Calculated properties

SrAgTeF (P4/nmm), mobile electrons by r²SCAN + spin-orbit coupling -> Seebeck coefficient at 900 K (doping 1e+18 per cm³) -473 μV/K, Seebeck coefficient at 900 K (doping 1e+19 per cm³) -279 μV/K, Seebeck coefficient at 900 K (doping 1e+20 per cm³) -116 μV/K
Cs2TlPCl6 (Fm-3m) by r²SCAN+rVV10 -> energy above hull 44 meV/atom, cohesive energy 3.03 eV/atom, density 3.86 g/cm³, formation energy with spin-orbit coupling -1.478 eV/atom
WSi2 (C222) by r²SCAN's bands fitted to HSE06's (with spin-orbit coupling) -> band gap of the bands used, in HSE06 with spin-orbit coupling, negative for an overlap -0.15 eV
Mg2SiO4 (I-42d), external pressure of 1.5 GPa by r²SCAN+D3(BJ)-ATM (remark: without LO-TO splitting) -> highest zone-center phonon frequency 968 cm-1; vs experiment: Mg2SiO4 (spinel, Fd-3m) at ambient pressure: highest zone-centre phonon = 837 cm⁻¹ (powder, micro-Raman)
Ag2AuVS4 (I-42m) by HSE06 -> computed band gap 0.39 eV
Ba2RuIrSi2 (P-4m2) by r²SCAN+rVV10 -> exfoliation energy 34.5 meV/Å², exfoliation energy 101 meV/atom, layer states at Fermi level 0.69 per eV per atom, layer work function 2.44 eV, layer net moment 0.46 μB per formula unit
V6ZnSn (P4/mmm) by r2SCAN -> computed band gap 0.10 eV
SiTe2 (10-10) [P-3m1]/TiW (111) [Fd-3m] [bcc (111)] stack by r²SCAN+rVV10 -> work of separation 3.60 J/m², shortest distance across 2.47 Å, contact potential 1.08 eV
(011)-oriented CaYCuSe3 surface (Cmcm), Cu-terminated, with Se beneath by r2SCAN -> outer atoms move out from slab middle (Cu) -0.32 Å
CaGe(BO3)2 (C2/c) by r2SCAN -> mean electron effective mass 0.70 m_e
Ba4RhIn (C2/c) by r2SCAN (remark: elastically unstable) -> elastic constant (C11) 37.7 GPa, elastic constant (C12) 13.0 GPa, elastic constant (C13) 16.0 GPa, elastic constant (C22) 38.3 GPa, elastic constant (C23) 10.0 GPa, elastic constant (C33) 16.8 GPa
Hf8RhPd3 (P4/mmm) by r2SCAN -> colour CIELAB (L*) 80, colour CIELAB (a*) 2, colour CIELAB (b*) 4, colour CIELAB (C*) 4